Within PBEsol+SOC, VTaMoRu (P4mm) is found to have a calculated E_gap of 0.00 eV. Within DFT-HSE06, PbSiH2F8 (C2/m) is found to have a calculated E_gap of 6.39 eV. portlandite (slaked lime) was studied in r2SCANh, where its calculated E_gap equals 5.80 eV. Within HSEsol, Ge4SSe3 (P4/mmm) is found to have a calculated E_gap of 0.00 eV. In experiments on GeS0.25Se0.75 (alloy, Pnma), the band gap is 1.27 eV (nanostructure, diffuse reflectance).